PbZrO3 (space group Pbam, #55), Pb self-interstitial; r2SCAN with HSE06 band edges; (4+/2+) charge transition level above the VBM 1.49 eV; (4+/2+) charge transition level below the CBM 2.37 eV; (-/2-) charge transition level above the VBM 3.03 eV; (-/2-) charge transition level below the CBM 0.83 eV; (2-/4-) charge transition level above the VBM 3.48 eV; (2-/4-) charge transition level below the CBM 0.38 eV
GdCuGe24Si32P5H (space group P1, #1); HSEsol (remark: the magnetic order is undecided); largest site-resolved magnetic moment 6.84 μ_B; saturation magnetization 0.06 T
P4/nmm BiOBr(001) on top of P63/mmc TlInS2(0001); r2SCAN+rVV10; separation work 0.194 J/m2; minimum interfacial distance 3.61 Å; interfacial dipole 0.335 eV
ScNi4Ge2 (space group P42/mnm); r²SCAN; 3d orbital population per Sc atom (occupied states) 1.9; band center ε_3d − EF of occupied Sc states -2.37 eV; 3d orbital population per Ni atom (occupied states) 8.9; band center ε_3d − EF of occupied Ni states -2.08 eV; 4s orbital population per Ge atom (occupied states) 1.4; band center ε_4s − EF of occupied Ge states -9.74 eV
Ca4YO(BO3)3 (space group Cm); r²SCAN; electronic contribution to the dielectric constant from r2SCAN 3.02
Zr5FeZn4 (space group P4/mmm, #123); r²SCAN; volume per atom 18.0 Å³ per atom
CaZnSi (space group P63/mmc, #194); r²SCAN; net magnetic moment μ 0.00 Bohr magnetons per atom
Na4TiSe4 (space group C2/c, #15); r2SCAN+rVV10; closest Ti–Se contact distance 2.35 Å; closest Na–Se contact distance 2.84 Å
Li2CdGeS4 (space group I-4, #82); HSE; calculated lowest direct bandgap 3.78 eV; calculated band gap in the presence of spin-orbit coupling 3.75 eV; vs experimental value: Li2CdGeS4 (Pmn21): band gap 3.15 eV
RbCN (space group Pmmn, #59); GGA-PBEsol; lowest ω_opt(Γ) (< 0 if imaginary) 38.23 cm-1; ⟨ε∞⟩ 2.116; direction-averaged n(0) 1.455
rock-salt CdS, +3% biaxial strain in the (111) plane, other dimensions held; r²SCAN; strain energy 18.69 meV atom⁻¹; average in-plane stress (σxx + σyy)/2 (tensile > 0) 4.979 GPa
cubic Na2S, substitutional O on the S site; r2SCAN with HSE06 band edges; unpaired electron count at charge +1 1; unpaired electron count at charge 0 0.00